r2SCAN+rVV10 predicts that TcCl4 (Pbca) has an average atomic basin volume of technetium from Bader analysis of 12.5 Å3 and an average atomic basin volume of chlorine from Bader analysis of 27.2 Å3. r2SCAN+rVV10 with HSE06 band edges predicts that Fd-3m Si(110) on Fd-3m Bi2Sn2O7(110) has a valence band lineup (Si measured from Bi2Sn2O7) of 2.13 eV. r2SCAN+U gives Co3AsO8 (C2/m) a bulk modulus K of 127 GPa. r2SCAN predicts that the (001) surface of MgNi2O4 (I41/a) (ending in Mg over 2 O, from the bulk band edges) has a surface electron affinity (EA) of 4.22 eV. r2SCAN gives a (100)-oriented U2Ir2Sn surface (P4/mbm) (outermost layer Ir, subsurface U) a workfunction of 3.92 eV. r2SCAN predicts that the (010) surface of Ag3FeF8 (P1) (ending in 2 F over 2 Ag and, on the other side, ending in F over F and Fe) has a γ_avg of 0.34 J/m2 and an average of the principal surface stresses (mean of both faces, tension positive) of 0.9 N/m. r2SCAN+rVV10 predicts that a TaC(100)/ZnSnSb2(100) stack (remark: this method failed a lab check: work of separation) has a work of separation of 0.720 J/m2. r2SCAN+D3(BJ) predicts that HfZrSnSe6 (R-3) has an atomic volume of 25.9 Å³ per atom. HISS gives FeMnCo2Pt8 (P-31m) (constrained to the FeMnCo2Ni8 lattice) an average DOS within approximately ±0.4 eV of the Fermi level of 0.345 states/eV per atom, a DOS spin polarization near EF of -17.00 % and a maximum site-projected spin moment of 3.788 Bohr magnetons. r2SCAN+rVV10 gives Ca3SbP (R3c) a hole effective mass in the ab plane of 1.8 m₀ and a hole mass parallel to the c-axis of 0.22 m₀. PBEsol predicts that NbMo4Pt2Cu (P-4m2) has a lowest zone-center optical phonon frequency (negative if imaginary) of 85.72 cm-1. GW (G0W0 from PBE) predicts that Tl3AsS3 (R3m) (-0.8% (0001) biaxial strain) has a computed minimum vertical band gap of 1.291 eV. HSE06 gives Sr2GaNbO6 (I4/m) a lowest zone-center optical phonon frequency (negative if imaginary) of 13.56 cm-1. r2SCAN+rVV10 gives two-layer BiI3 (remark: this method failed a lab check: normal stiffness) a layer-breathing force constant per unit area (Kz) of 31.0 GPa/nm. PBEsol+DMFT gives FePt2 (C2/m) a maximum PM-phase persistent d-shell moment of 2.584 Bohr magnetons and a maximum equal-time d-shell moment of 2.818 Bohr magnetons. r2SCAN predicts that Rb2LiCoH6 (P-3m1) (T/K = 300) has a v_median of heat carriers along the axis of largest κ of 3.7 km s⁻¹ and a median lifetime of heat-carrying phonons along the direction of highest thermal conductivity of 3.5 ps. PBEsol+D3(BJ) gives SnCl3Br (Pmn21) (at 0.5 GPa) a mh* (harmonic average over directions) of 2.103 m₀. r2SCAN gives CaMg14Co (Pm) an occupation n_3d per Co atom of 7.9 and a centre of gravity of the occupied Co 3d states with respect to the Fermi energy of -2.21 eV. PBEsol gives HfIrGe (P-6m2) a (ρλ)_ab of 14.68 10⁻¹⁶ Ω m², a ρλ along the c-axis of 6.288 10⁻¹⁶ Ω m², a Voigt-Reuss-Hill Poisson ratio ν_VRH of 0.306, an isotropic aggregate VP of 4.635 km s⁻¹, a transverse wave speed cT in a polycrystalline solid of 2.451 km s⁻¹ and an elastic Debye temperature θD of 322.6 K. When HfIrGe (Pnma) is measured, the Debye temperature is 301 K (polycrystal, calorimetric, T^3 term of low-temperature specific heat). HSE06 gives Na2SrBe2F8 (R-3m) a computed energy band gap of 9.47 eV. MACE-MPA-0 (machine-learned potential) gives MgScRhZn (F-43m) an isotropic aggregate VP of 4.625 km s⁻¹, a transverse wave speed cT in a polycrystalline solid of 2.280 km s⁻¹ and an elastic Debye temperature θD of 296.8 K. r2SCAN gives BaAg2Hg2O4 (P4/nbm) (at 300 K) an intragrain lattice thermal conductivity along a for a grain size of 100 nm of 1.1 W/m-K, a single-grain lattice thermal conductivity κl (b axis, 100 nm grain) of 1.1 W/m-K and a lattice thermal conductivity κL of an individual 100 nm crystallite along the c axis of 1.4 W/m-K. HSE06 + SOC predicts that electrons in RbNaTiO3 (C2/c) has a S at carrier concentration 1e+18 cm⁻³ and T = 900 K of -743 μV/K, a S at carrier concentration 1e+19 cm⁻³ and T = 900 K of -544 μV/K, a S at carrier concentration 1e+20 cm⁻³ and T = 900 K of -347 μV/K and a S at carrier concentration 1e+21 cm⁻³ and T = 900 K of -158 μV/K. MACE-MPA-0 (machine-learned potential) predicts that Mg2Hg3SeTe4 (R3m) has a bulk modulus K of 35 GPa. r2SCAN predicts that MoCo5 (P-62m) has a 400–700 nm absorption cross section per volume of a sphere in water in the small-particle limit of 7.6 μm²/μm³ and a 700–1350 nm absorption cross section per volume of a sphere in water in the small-particle limit of 3.3 μm²/μm³. phonons alone in r2SCAN, at 300 K gives BaMg3Hg2 (C2/m) an electron λ_mfp (300 K, r2SCAN) of 4.8 nm. r2SCAN gives Ca4PtZn3 (Pmm2) an atomic volume of 25.2 Å³ per atom. r2SCAN predicts that Ti2BC (Cmcm) has an occupation n_3d per Ti atom of 2.8, a centre of gravity of the occupied Ti 3d states with respect to the Fermi energy of -2.56 eV, an occupation n_2p per B atom of 2.7, an occupation n_2p per C atom of 3.4 and a centre of gravity of the occupied C 2p states with respect to the Fermi energy of -3.13 eV. r2SCAN gives Ag3P11 (Cm) a large-polaron binding energy for holes of 1 meV and a binding energy Eb of the Frohlich electron polaron of 2 meV. r2SCAN+rVV10 shifted to the HSE06 gap predicts that Na4PbSi2Te6 (C2) has a computed blueshift of the absorption onset from the bandgap of 0.37 eV, a photon energy at which the direct absorption coefficient reaches 10 μm⁻¹ of 2.83 eV, a 589 nm absorption coefficient due to k-conserving transitions of 0.00 per μm and a photovoltaic efficiency limit of a 0.5 μm film from direct optical transitions of 11.1 %. r2SCAN predicts that Mg2HgZnS4 (I-42m) has a density ρ of 4.07 g/cc, an energy above the convex hull of competing phases of 29 meV atom⁻¹ and an atomization energy per atom of 3.26 eV/atom. r2SCAN predicts that the (11-1) surface of K4Ti3S14 (C2/c) (ending in K over S) has a tensile surface stress τ averaged over in-plane directions of 0.1 N/m.